- AuGaS2 (P42/m), on the lattice of AuAlS2: GGA-PBEsol (remark: doubtful: it relaxed to a cell whose proportions differ from the given one's by over 8%) elastic stiffness c33 72.07 GPa, elastic stiffness c44 6.17 GPa, Poisson's ratio from the Hill-averaged bulk and shear moduli 0.283, longitudinal wave speed c_L in a polycrystal 2.138 km/s, v_t (polycrystal) 1.176 km/s, Debye temperature from elastic wave velocities 133.4 K
- monoclinic Cu₂MgSiSe₃S (Cm): r2SCAN + SOC intrinsic thermopower along the most conductive direction at 900 K -535 μV K⁻¹, 900 K undoped thermopower along the axis of second-highest σ -556 μV K⁻¹, Seebeck coefficient S of the undoped material at 900 K along the principal axis of lowest conductivity -630 μV K⁻¹
- monoclinic lithium tantalum oxide LiTaO₃ (C2/m): HSE calculated energy band gap 5.17 eV [lab value: LiTaO3 (R3c): band gap 4.71 eV (UV absorption edge)]
- monoclinic Ag₃TcI₂Cl₆ (C2/m): HSE calculated spin-resolved band gap (one channel) 1.79 eV